With r²SCAN, we obtain for Co1 Mn1 N2 Sr1 (P2/c) a site magnetic moment (max.) of 2.75 μB, a magnetic polarization J of 0.00 T, a magnitude of the spin polarisation of the Fermi-level density of states of 0.00 % and an energy by which FM order is favored over the best competing order of -194 meV per magnetic atom.
Calculations on TaNb2Te5 (C2221) with r²SCAN+rVV10 (remark: the magnetic order is undecided) yield a site magnetic moment (max.) of 1.20 μB, a magnetic polarization J of 0.00 T, a magnitude of the spin polarisation of the Fermi-level density of states of 0.00 % and an energy by which FM order is favored over the best competing order of -3 meV per magnetic atom.
Calculations on Al1 O4 V2 (Imma) with r²SCAN+U (remark: the magnetic order is undecided) yield a site magnetic moment (max.) of 2.07 μB, a magnetic polarization J of 0.00 T and an energy by which FM order is favored over the best competing order of -54 meV per magnetic atom.
Calculations on Cr1 Ni8 (I4/mmm) with r²SCAN+rVV10 yield a site magnetic moment (max.) of 2.32 μB, a magnetic polarization J of 0.87 T, a magnitude of the spin polarisation of the Fermi-level density of states of 6 % and an energy by which FM order is favored over the best competing order of 27 meV per magnetic atom. When Cr1 Ni8 (alloy, Fm-3m) is measured, the saturation moment per atom is 0.0415 μB (5 K, SQUID magnetometry).